SrZnNBr (Cmcm), temperature: 300
functional: r²SCAN
4-phonon to total scattering rate ratio for heat-carrying modes (phonon BTE, r2SCAN, 300 K): 17 %
Λ at κ_cum/κL = 0.5 (r2SCAN phonon BTE, 300 K): 22.8 nm

KMgSb (P4/nmm, no. 129)
functional: HSE06
atomic volume: 32.0 A^3/atom
expt.: volume 31.65 Å³/atom (diffraction)

RuMo2Se4 (P-1)
functional: HSE06
calculated lowest direct bandgap: 0.92 eV
expt.: RuMo2Se4 (Chevrel phase, R-3): band gap 1.3 eV

RbMnBi (P4/nmm, no. 129)
functional: HSE06
calculated lowest direct bandgap: 1.12 eV

ThCr2Si2-type LuIr2Si2 (I4/mmm)
functional: r²SCAN
net magnetization: 0.00 μB/atom

tin(II) iodide (C2/m, no. 12)
functional: the Wannier-Mott model (on r2SCAN's masses and permittivity)
Wannier-Mott exciton radius: 14.0 Å
Eb (Wannier-Mott): 0.070 eV

ScAlN₂ (R3m, no. 160)
functional: PBEsol
lowest q = 0 optical phonon frequency ν_opt (minus sign if imaginary): 161.6 1/cm
directionally averaged lattice thermal conductivity κL at 300 K: 77.63 W m-1 K-1
300 K lattice thermal conductivity (LTC) transverse to the c axis: 91.06 W m-1 K-1
phonon thermal conductivity along the c-axis at 300 K: 50.78 W m-1 K-1
average lattice thermal conductivity of the isotopically pure crystal at 300 K: 77.69 W m-1 K-1

KAgO (Cmme, no. 67)
functional: r²SCAN
formation energy: -0.82 eV atom⁻¹

BiCl3 (R-3c)
functional: r²SCAN
net magnetization: 0.00 μB/atom

Ni₃BeSi₄ (R3m, no. 160)
functional: r²SCAN
atomic volume: 11.9 A^3/atom

LuNi2Si2 (I4/mmm)
functional: r²SCAN
a: 3.893 Å
lattice parameter c: 9.427 Å
mass per unit volume: 8.102 g/cm^3
⟨dNN⟩: 2.417 Å

CaCd₂P₂ (P3̄m1, no. 164)
functional: PBE+D3
hole eff. mass (directional harmonic avg.): 0.182 m_0